formula	symmetry	case	theory	remark	result	experiment
SrAgP	P63/mmc	-	PBEsol	-	mean atomic volume 22.5 Å³ per atom	volume = 23.09 Å³/atom (diffraction)
BaRuZnP	P4/nmm, #129	-	r2SCAN	-	ρλ along the worst axis 89.6 ×10⁻¹⁶ Ω m²	-
Sr₂CoF₆	P2₁/c, #14	-	r2SCAN+U	-	strontium electric field gradient (Vzz) -4.45 ×10²¹ V/m²; Sr quadrupolar asymmetry parameter ηQ 0.49; Sr quadrupolar coupling magnitude 32.8 MHz; highest pure quadrupole resonance frequency of strontium 5.36 MHz; cobalt electric field gradient (Vzz) 10.4 ×10²¹ V/m²; Co quadrupolar asymmetry parameter ηQ 0.61	-
BaSm2NiO5	Immm	at 300 K	r2SCAN+U	-	50% quantile of the κL-weighted phonon frequency distribution 66 cm^-1; 90% quantile of the κL-weighted phonon frequency distribution 280 cm^-1	-
V3Hg	Pm-3n	-	rMS-RPBEl	doubtful	mean atomic volume 15.1 Å³ per atom	-
C₁₂H₁₂N₂S₂	P1̄, #2	-	rVV10	-	mean atomic volume 10.2 Å³ per atom	-
film of GaAs(110) (F4̄3m) on CuGaSe₂(110) (I4̄2d)	-	-	r2SCAN+rVV10 with HSE06 band edges	-	Ev(GaAs) - Ev(CuGaSe₂) 0.35 eV; Ec(GaAs) - Ec(CuGaSe₂) 0.29 eV	-
MgY4Te5	I4/m	(100) surface, 9.6 Å film	HISS	-	calculated Eg 0.00 eV	-
ZnTl₂SnP₄	I4̄2m, #121	-	MACE-MPA-0 (machine-learned potential)	-	bulk elastic modulus 63 GPa	-
Ag2AlBiO4	P2/m	-	SCAN	doubtful: it includes the strain energy of another functional's geometry	formation energy from the elements -1.36 eV/atom	-
AgAlGeO₄	I4̄, #82	at 300 kelvin	r2SCAN	-	lattice thermal conductivity κL 3.0 W/(m K); phonon thermal conductivity of the isotopically pure crystal 3.0 W/(m K); phonon thermal conductivity κph in grains of size 100 nm 2.2 W/(m K); phonon thermal diffusivity Dph 1.4 mm²/s; CV/V 2.10 MJ/(m³ K); heat-capacity-weighted anharmonic phonon linewidth as a percentage of frequency 3.1	-
AgCuZnSiS4	I-4	-	PBEsol	-	elastic Debye temperature θD 321.9 K	-
AgZnAl₂	R3m, #160	-	r2SCAN	-	theoretical density 5.96 g/cm³; energy relative to the most stable decomposition products 16 meV/atom; cohesive energy per atom 2.89 eV/atom; density of states at the Fermi level 0.18 per eV per atom	-
Sc₃RhGaAl₂Ge₂	Amm2, #38	-	r2SCAN	-	ρ (I ∥ a) at 300 K 43 μΩ cm; ρ (I ∥ b) at 300 K 44 μΩ cm; resistivity ρc at T = 300 K 45 μΩ cm	-
a-C-B (28 at.% B, balance C, mass density 2.901 g cm⁻³)	-	-	r2SCAN+rVV10	a learned potential made the glass	calculated pressure 9.5 GPa	-
LaY₂₃UMo₃O₄₈	P1, #1	-	r2SCAN	-	formation energy from the elements -3.60 eV/atom	-
CsLiWO₄	I4̄, #82	-	GW (G₀W₀@HSE06)	-	calculated Eg 7.42 eV	-
Rb₂SrThS₄	P2/m, #10	missing Sr atom (VSr)	r2SCAN+rVV10 with HSE06 band edges	further charges may be stable	E_ZPL (electron capture, initial charge -1) 1.79 eV; lattice relaxation energy for electron capture by the -1 charge state 0.69 eV; mean energy of the phonons coupled to electron capture by a center of charge -1 22 meV; Huang–Rhys factor S (lower bound, electron capture, q = -1) 31.6; classical activation energy for non-radiative electron capture by a centre of charge -1 0.44 eV; free-to-bound emission peak (radiative electron capture, initial q = -1) 1.10 eV	-
HfFePt₂	I4/mmm, #139	-	r2SCAN	-	ratio of absorption cross-section to particle volume for a small sphere suspended in water at wavelengths of 400 to 700 nm 11 μm²/μm³; ratio of absorption cross-section to particle volume for a small sphere suspended in water at wavelengths of 700 to 1350 nm 4.8 μm²/μm³	-
ordered In₀.₈Al₀.₂As	R3m, #160	-	r2SCAN+rVV10	-	formation energy from the elements -0.39 eV/atom	-
Cs₂Hg₂GeBr₄	I4/mmm, #139	-	r2SCAN+rVV10 shifted to the HSE06 gap	-	electronic contribution to the dielectric constant 19.2; refractive index n (λ = 589 nm) 2.01; optical anisotropy Δn in the long-wavelength limit 4.427; Δn(589 nm) 1.305; optical absorption edge at 1 μm⁻¹ (direct transitions only) 0.61 eV	-
ordered In₀.₇₅Ga₀.₂₅Se	R3m, #160	under uniaxial strain of -0.8% in the [112̄0] direction	HSE06+D3(BJ)	-	mean atomic volume 26.8 Å³ per atom	-
TiN in contact with BAs(001)	-	-	r2SCAN	-	interface energy 1.51 J/m2	-
Nd2Bi	I4/mmm	-	r2SCAN+rVV10	-	ε2 at 0.5 eV excluding the intraband (Drude) term 34; ε2 at 0.75 eV excluding the intraband (Drude) term 24; ε2 at 1 eV excluding the intraband (Drude) term 23; ε2 at 1.25 eV excluding the intraband (Drude) term 16; ε2 at 1.5 eV excluding the intraband (Drude) term 15; ε2 at 2 eV excluding the intraband (Drude) term 12	-